First-principles data

According to DFT (PBEsol), the (110) surface of CsVS3 [P-1] (9.9 Å film) has a net magnetic moment μ of 0.06 μB per atom. At the r2SCAN with spin–orbit coupling level, ZnHg2O3 [Cmc2_1] (remark: The undoped crystal's own electrons and holes change the coefficient by 10 μV/K or more up to 10²⁰ per cm³ at 300 K, up to 10²⁰ at 600 K and up to 10²¹ at 900 K, and the second set's often at heavier doping and lower temperature too. Those values, of which some even have their sign reversed, hang on the gap, and on giving electrons and holes the same relaxation time. r2SCAN usually makes a gap too narrow. HSE06 gives these bands a gap of 0.08 eV) shows an a-axis Seebeck coefficient α_a (undoped, T = 300 K) of -56 μV K⁻¹, an a-axis Seebeck coefficient α_a (undoped, T = 600 K) of -48 μV K⁻¹, an a-axis Seebeck coefficient α_a (undoped, T = 900 K) of -39 μV K⁻¹, an intrinsic b-axis thermopower at 300 K of -69 μV K⁻¹, an intrinsic b-axis thermopower at 600 K of -60 μV K⁻¹ and an intrinsic b-axis thermopower at 900 K of -51 μV K⁻¹. Experimentally, KMgF3 (Pm-3m) has a static permittivity of 5.39 (single crystal, infrared reflectivity at room temperature). At the hybrid DFT (HSE06) level, perovskite KMgF3 [Pm-3m] shows a static relative permittivity of 6.6. According to DFT (LDA), cubic perovskite MnCsCl3 has a largest local spin magnetic moment μ_spin of 4.660 μ_B. According to r2SCAN+rVV10 with HSE06 band edges, CaO2(001) on Cu2ZnSnS4(001) has a ΔE_v (CaO2 relative to Cu2ZnSnS4) of -1.90 eV and a ΔE_c (CaO2 relative to Cu2ZnSnS4) of 1.88 eV. According to DFT (r2SCAN), CuCdAlS3 [Cm] (at 300 K) has a lattice heat conductivity of 5.7 W m-1 K-1, a lattice thermal conductivity without isotope scattering of 5.7 W m-1 K-1, a lattice thermal conductivity κ_L for 100 nm grains of 2.6 W m-1 K-1, a phonon thermal diffusivity of 3.2 mm²/s, a C_V of 1.80 MJ/(m³ K) and a heat-capacity-weighted anharmonic linewidth (% of frequency) of 3.1. According to r2SCAN+rVV10, ScAl3N4(010) [wurtzite (11-20)]/Bi2Te3(0001) has an ideal work of separation of 0.433 J m-2, a shortest interatomic distance across the interface of 2.90 Å and an interface dipole (ID) of -0.0415 eV. At the WC level, In2Pd [I4/mcm] (remark: doubtful) shows an electronic density of states near the Fermi level (within about 0.2 eV) of 0.367 states/eV per atom. At the r2SCAN with spin–orbit coupling level, electron carriers in ordered Mg0.5Hg0.5Se [P3m1] (remark: The undoped crystal's own electrons and holes change the coefficient by 10 μV/K or more up to 10¹⁸ per cm³ at 900 K, and the second set's often at heavier doping and lower temperature too. Those values hang on the gap, and on giving electrons and holes the same relaxation time. r2SCAN usually makes a gap too narrow. HSE06 gives these bands a gap of 1.03 eV) shows a Seebeck coefficient α for a doping density of 1e+18/cm³ at 300 K of -196 μV K⁻¹ and a Seebeck coefficient α for a doping density of 1e+19/cm³ at 300 K of -64 μV K⁻¹. At the DFT (r2SCAN) level, Ga2Ni7Y3 [R-3m] shows a shortest Ni–Ga distance of 2.42 Å, a first-neighbor distance r(Ni–Ni) of 2.47 Å, a shortest Y–Ni distance of 2.91 Å and a shortest Y–Ga distance of 2.95 Å. At the hybrid DFT (HSE06) level, a silicon-on-oxygen substitution (Si_O) in amorphous Ta–O (28.6 at.% Ta and 71.4 at.% O) (remark: this method missed its lab check; a learned potential made the glass) shows a std. dev. over sites, vertical level vs. VBM, +1 → +2 of 0.54 eV, a std. dev. over sites, vertical level vs. VBM, 0 → +1 of 0.30 eV, a std. dev. over sites, vertical level vs. VBM, -1 → 0 of 0.36 eV and a std. dev. over sites, vertical level vs. VBM, -2 → -1 of 0.40 eV. At the hybrid DFT (HSE06) level, BaVP2O8 [C2/m] shows a calculated electronic band gap of 3.08 eV. According to DFT (r2SCAN), AlInMgF6 [P312] has an In rms displacement ⟨u²⟩^(1/2) per Cartesian component at 0 K of 5.6 pm and an In rms displacement ⟨u²⟩^(1/2) per Cartesian component at 300 K of 17.8 pm. At the DFT (r2SCAN) level, RhLiNa2H6 [P-3m1] shows a H quadrupolar coupling constant C_Q (absolute value) of 0.068 MHz and a highest zero-field quadrupole resonance frequency of the H nuclei of 0.054 MHz. According to r2SCAN+rVV10, C8H11FN6O7 [Cc] has an energy above the convex hull of 228 meV/atom, an E_coh per atom of 4.69 eV per atom and a density of 1.83 g/cm³. At the rSCAN level, In2ScYN4 [P-42m] shows an atomic volume of 15.8 Å³ per atom. At the RPBE level, the (0 0 1) surface plane of V24Si24SbAs22Te [P4mm] shows an E_ad of H using RPBE of 0.03 eV, a *OH adsorption energy ΔE from RPBE of 0.35 eV and a ΔE_H* − ΔE_OH* from RPBE of -0.33 eV. At the rVV10 level, YNi2B2C [I4/mmm] shows an atomic volume of 11.1 Å³ per atom. At the DFT (r2SCAN) level, Cu2AlSe3 [Cc] shows a calculated electronic band gap of 0.00 eV. At the DFT (r2SCAN) level, Ga2Ti6N [I4/mmm] shows a Ti-3d N(E_F) per eV per Ti atom of 0.88, a Ga-4s N(E_F) per eV per Ga atom of 0.007, a Ga-4p N(E_F) per eV per Ga atom of 0.090 and a N-2p N(E_F) per eV per N atom of 0.091. According to r2SCAN+rVV10, AsS5F [P1] has a Pugh's ductility index (B/G) of 2.20, a compressional wave velocity of 3.50 km s⁻¹, a S-wave velocity V_S of 1.86 km s⁻¹, an average acoustic velocity of 2.08 km s⁻¹, a Debye temperature (Θ_D) of 219 K and a glass limit of κ_lat of 0.50 W m-1 K-1. At the DFT (r2SCAN) level, lammerite (Cu3As2O8) [P2_1/c] shows an elastic stiffness C46 of 11.3 GPa. At the r2SCAN+rVV10 level, UICl2 [Cmcm] shows a magnetic moment at the U site of 2.75 μ_B. At the DFT (r2SCAN) level, CaPd5Ga2 [Immm] shows a plasma frequency of 4.56 eV, a Fermi velocity v_F (rms) of 7.20 ×10⁵ m/s, a λ × ρ_0 of 17.7 ×10⁻¹⁶ Ω m², a lowest plasma frequency ω_p of 3.55 eV, a plasma frequency along the direction where it is highest of 5.53 eV and a resistivity scaling figure of merit ρλ for the best axis of 12.7 ×10⁻¹⁶ Ω m².